As measured, PuNi4 (C2/m) has a density of 11.3 g/cm³ (PuNi4 type, monoclinic, X-ray). At the r²SCAN level, intermetallic PuNi₄ (C2/m, #12) shows a theoretical density of 11.74 g/cm^3, an energy relative to competing phases of 1 meV per atom, a cohesive energy (E_coh) of 4.61 eV per atom and an electronic density of states at the Fermi level N(E_F) of 0.97 per eV per atom.

At the r²SCAN level, LuAg6O8Cl (Fm-3m) shows a lightness (L*) of 60, an a* of -8, a b* coordinate in CIELAB colour space of 0.00 and a C* (CIELAB color) of 8.

At the r²SCAN level, a (221)-oriented surface of neodymium scandium silicide (Nd₂ScSi₂) (P4/mbm, #127) shows a work function φ of 3.20 eV.

According to r²SCAN+rVV10, BaGe₂As₂ (P4₂mc, #105) has a B/G of 1.58, a v_l of 4.19 km s⁻¹, a transverse acoustic velocity of 2.45 km s⁻¹, a mean sound velocity v_m of 2.72 km s⁻¹, a θ_D of 272 K and a glass limit of κ_lat of 0.57 W m⁻¹ K⁻¹.

Experiment gives CoB2SnO6 (R-3) a = 4.723, c = 14.911 Å (300 K, powder X-ray diffraction). According to r²SCAN, CoB₂SnO₆ (R3̄, #148) has a unit-cell edge length a of 4.732 angstrom, a c of 14.88 angstrom, a theoretical density of 5.098 g/cm^3 and a mean nearest-neighbour distance of 1.521 angstrom.

According to r²SCAN+rVV10 and HSE06, rubidium niobium chloride (Rb₂NbCl₆) (I4/mmm, #139) (remark: has imaginary modes) has an ion-clamped dielectric constant of 3.03, a real part of the refractive index of 1.74, a n_max − n_min of 0.022, a reflectance in the transparent region below the gap of 0.073, an electronic polarisability of 23.8 Å³ per formula unit and a max. polar LO freq. of 381 cm^-1.

At the r²SCAN level, calcium cobalt carbide (Ca₂Co₅C₄) (Fmmm, #69) shows a small-sphere absorption in water over the 400–700 nm range of 15 μm²/μm³ and a small-sphere absorption in water over the 700–1350 nm range of 5.3 μm²/μm³.

According to r²SCAN, MgAl2Te4 (I-42m) has a powder d_eff of 16.4 pm/V, a d_max for E(2ω) ∥ E(ω) of 22.5 pm/V and a nonlinear optical Miller delta δ_M of 0.105 pm/V.

In the lab, ZnGeP2 (I-42d) shows a volume of 20.05 Å³/atom (diffraction). According to r²SCAN-L, chalcopyrite zinc germanium diphosphide has a volume of 20.0 Å³ per atom.

At the HSE level, Ge on La's site next to a vacancy of La in hexagonal La2O3 (P-3m1) (remark: the host may rearrange around Ge_La–v_La(-4); Ge_La–v_La(-4) may not be converged; Ge_La–v_La can rearrange into a lower defect) shows a metastable transition level (3-/4-) above E_v of 2.97 eV and a metastable transition level (3-/4-) below E_c of 2.33 eV.

According to r²SCAN+rVV10, a (001)-oriented surface of Sc₅Sb₄Te (Immm, #71) (top layer half a layer of ScTe, then Sb) has an outward relaxation of surface Sc atoms relative to the slab center of -0.41 angstrom and an outward relaxation of surface Te atoms relative to the slab center of 0.09 angstrom.

At the HSE level, Sr2TiIrO6 (C2/m) shows a volume of 11.9 Å³ per atom.